{"formula": "Ti3Al", "sg": "Pmmn, #59", "xc": "r²SCAN", "elastic stiffness constant C11 [GPa]": 236, "elastic stiffness constant C12 [GPa]": 61.6, "elastic stiffness constant C13 [GPa]": 67.4, "elastic stiffness constant C22 [GPa]": 209, "elastic stiffness constant C23 [GPa]": 58.9, "elastic stiffness constant C33 [GPa]": 165}
{"formula": "Ruddlesden-Popper Ba2SnO4", "case": "-0.8% (001) biaxial strain", "xc": "PET-OMat-S (machine-learned potential)", "average volume per atom [Å^3/atom]": 16.9, "experiment": "unstrained Ba2SnO4 (I4/mmm): volume 16.17 Å³/atom (diffraction)"}
{"formula": "BaGe2As2", "sg": "P42mc, #105", "case": "N atom occupying an As lattice site, under the most favorable growth conditions for the defect", "xc": "r2SCAN+rVV10 with HSE06 band edges", "formation energy ΔE_f with the Fermi level at the center of the bandgap [eV]": 1.67}
{"formula": "Ni3Cu2Ga", "sg": "Cmmm", "xc": "r²SCAN", "formation energy from the elements [eV atom⁻¹]": -0.14}
{"formula": "In3GaAl2AsP5", "sg": "Cm, #8", "xc": "HSE", "calculated band-gap energy [eV]": 2.09}
{"formula": "hexagonal WO3", "sg": "P6/mmm, #191", "xc": "r2SCAN + spin-orbit coupling", "remark": "The undoped crystal's own electrons and holes change the coefficient by 10 μV/K or more up to 10¹⁸ per cm³ at 600 K and up to 10¹⁹ at 900 K, and the second set's often at heavier doping and lower temperature too. Those values, of which some even have their sign reversed, hang on the gap, and on giving electrons and holes the same relaxation time. r2SCAN usually makes a gap too narrow. HSE06 gives these bands a gap of 1.68 eV", "Seebeck coefficient S (undoped, DOS scattering, 600 K) [uV/K]": -767, "Seebeck coefficient S (undoped, DOS scattering, 900 K) [uV/K]": -542}
{"formula": "HfZr2NbN4", "sg": "R-3m, #166", "xc": "HSE", "calculated band-gap energy [eV]": 0.00}
{"formula": "BaSr2AsN", "sg": "P4/mmm, #123", "xc": "r2SCAN+rVV10", "nitrogen 2p occupation number per atom": 4.9, "occupied N 2p band centre relative to E_F [eV]": -1.63}
{"formula": "CsSeO2Cl", "sg": "P21/m", "xc": "r²SCAN", "a-axis hole mass m_h,a [mₑ]": 0.45, "m_h* (∥ b) [mₑ]": 20, "m_h* (⊥ ab plane) [mₑ]": 21}
{"formula": "Cs2TeS2", "sg": "Cmc21, #36", "xc": "r2SCAN+rVV10", "band center ε_3p − E_VBM of occupied S states [eV]": -2.04}
{"formula": "Ba2IrGe", "sg": "R3m, #160", "xc": "r2SCAN+rVV10", "bulk modulus [GPa]": 22}
{"formula": "Zn5Al2S8", "sg": "I-4m2", "case": "at 300 K", "xc": "r²SCAN", "median free path ℓ of the phonons that carry heat [nm]": 180, "median v_g of heat-carrying phonons [km s⁻¹]": 3.0, "median lifetime of heat-carrying phonons [ps]": 49}